DFT results

Task: estimate the DFT-r2SCAN result for BaRuIrGe2 (I-4m2).
Answer: cell length a 4.295 Å and lattice constant c 11.41 Å

Q: What does DFT-PBEsol give for TiSrO3 (R3c)?
A: The softest optical mode frequency at q = 0 (negative if unstable) is 22.01 1/cm, the mean clamped-ion dielectric constant is 6.142, the long-wavelength index of refraction (isotropic average) is 2.478 and the optical birefringence (extraordinary minus ordinary) is -0.033.
Experiment gives TiSrO3 (cubic perovskite, Pm-3m) a refractive index of 2.38 (at 633 nm, 298 K). Experiment gives TiSrO3 (perovskite, Pm-3m) an electronic permittivity of 5.2. Experiment gives TiSrO3 (phase not stated) a size of the birefringence of 0.0024 (single crystal, fully 18O-substituted, approximate low-temperature maximum, under 1.40 kV/cm along [110], rotating analyzer).

Task: estimate the r²SCAN+rVV10 result for ZrBr3 (P63/mcm).
Answer: mean Zr Bader volume 13.9 Å3 and mean Br Bader volume 36.0 Å3

Task: estimate the DFT-r2SCAN result for Co2NbTe6 (P63/mmc) (remark: the magnetic order is undecided).
Answer: maximum local moment m_max 0.55 Bohr magnetons, Js 0.04 T, absolute spin polarisation at the Fermi level 25 % and energy of the lowest non-ferromagnetic order relative to the ferromagnetic state 0.0 meV per magnetic atom

Task: estimate the DFT-r2SCAN result for Cu6CaGe2 (P4/mmm).
Answer: bulk elastic modulus 105 GPa

Q: What does DFT-r2SCAN give for ZnCa2Ge2O7 (P-421m)?
A: The number of 3d electrons per zinc atom in filled states is 9.9, the normalized first moment of the occupied Zn 3d projected density of states about the VBM is -3.44 eV, the number of 4s electrons per germanium atom in filled states is 0.5, the normalized first moment of the occupied Ge 4s projected density of states about the VBM is -6.65 eV, the number of 4p electrons per germanium atom in filled states is 1.0 and the normalized first moment of the occupied Ge 4p projected density of states about the VBM is -3.78 eV.

Q: What does DFT-HSE06 give for Ca2Sc2CBi2 (I4/mmm)?
A: The calculated Eg (with SOC) is 0.00 eV.

Q: What does r²SCAN+rVV10 give for Mn3PSe8 (R-3m)?
A: The 1D u_rms(Mn) at 0 K is 0.042 Å, the 1D u_rms(P) at 0 K is 0.050 Å and the 1D u_rms(Se) at 0 K is 0.042 Å.

Task: estimate the DFT-r2SCAN result for PmCoH6 (R-3m).
Answer: energy spacing of the two uppermost valence bands 0.00 eV

Task: estimate the DFT-r2SCAN result for FeLa15Ge9 (P63mc).
Answer: Bader partial charge averaged over La sites 1.21 e, Bader partial charge averaged over Fe sites -1.16 e and Bader partial charge averaged over Ge sites -1.87 e

Q: What does DFT-r2SCAN give for Ir2Rh3Ni4 (C2/m)?
A: The atomic volume is 13 Å3/atom.

Q: What does DFT-r2SCAN give for NdI3O9 (P21/c)?
A: The number of 5d electrons per neodymium atom in filled states is 1.1, the normalized first moment of the occupied Nd 5d projected density of states about the VBM is -3.03 eV, the number of 5p electrons per iodine atom in filled states is 2.2, the normalized first moment of the occupied I 5p projected density of states about the VBM is -4.92 eV, the number of 2p electrons per oxygen atom in filled states is 4.9 and the normalized first moment of the occupied O 2p projected density of states about the VBM is -2.16 eV.

Task: estimate the r²SCAN+rVV10 result for V2O5·3H2O (P1).
Answer: density 2.48 g/cm³, decomposition energy ΔEd (compound minus competing phases) 27 meV per atom and cohesive energy of the solid 4.58 eV per atom
In experiments on V2O5(H2O)3 (navajoite), the density is 2.56 g/cm³.

Q: What does SCAN give for Zn2Ni4CoFeC2 (I4/mmm)?
A: The DOS near EF (about ±0.2 eV) is 0.499 states/eV per atom.

Q: What does r²SCAN+rVV10 give for C6H9N3S3 (P63/m)?
A: The atomic volume is 10 Å3/atom.
When C6H9N3S3 (P63/m) is measured, the volume is 11.34 Å³/atom (293 K, diffraction).

Q: What does DFT-r2SCAN give for SnAl2Pt7 (I4/mmm)?
A: The number of 5p electrons per tin atom in filled states is 2.5 and the occupied Sn 5p band centre relative to EF is -5.01 eV.